crystal; space group; case; method; remark; highest zone-center phonon frequency [cm-1]; experimental value
Zr2PbGeS6Se2; Cm; -0.5% (100) biaxial strain; r2SCAN+D3(BJ); without LO-TO splitting; 532; -
Hg3CdSe2Te2; R3m; -; PET-MAD-S 1.6 (machine-learned potential); without LO-TO splitting; 165; -
BaAsH; P2_1/m; -; PET-OMat-S (machine-learned potential); without LO-TO splitting; 1898; -
HP3-SiS2; -; [110]–[001] shear strain: +2.25%; r²SCAN; without LO-TO splitting; 547; unstrained SiS2 (bulk chain structure of edge-sharing tetrahedra, Ibam): highest zone-centre phonon 630 cm⁻¹ (Raman)
SrLaAg2Si2; Pmma; -; SevenNet-l3i5 (machine-learned potential); "doubtful: it relaxed to a cell whose proportions differ from the given one's by over 8%; without LO-TO splitting"; 274; -
Ba2MnUO6; Fm-3m; -; r2SCAN+U; "has imaginary modes; without LO-TO splitting"; 705; -
CsLi2(NH2)3; Cmcm; -; r2SCAN+rVV10; "has imaginary modes; without LO-TO splitting"; 3496; -
K2TeBr4I2; I4/m; -; HISS; without LO-TO splitting; 176; -